Co₃Fe₅Sc₄ (P2) | GGA-PBE | calculated bandgap energy: 0.00 eV
BaF₆Po (R3̄) | HSE | calculated bandgap energy: 5.92 eV
ordered AgTe₀.₅S₁.₅ (P1̄) | HSE | calculated bandgap energy: 1.56 eV
orthorhombic CoTe2 (Pnnm) | r²SCAN | calculated bandgap energy: 0.00 eV; vs lab value: band gap = 0 eV (a metal, no gap)
TlNbF3 (Pm-3m) | r²SCAN | calculated bandgap energy: 0.00 eV
AlGa₂Sb₃ (Imm2) | PBE0@PBE | calculated bandgap energy: 1.70 eV
Ar₄CsKTe (P6̄m2) | HSE | calculated bandgap energy: 2.42 eV
SD-Li₂NO₂P | r2SCAN+rVV10 | calculated bandgap energy: 6.53 eV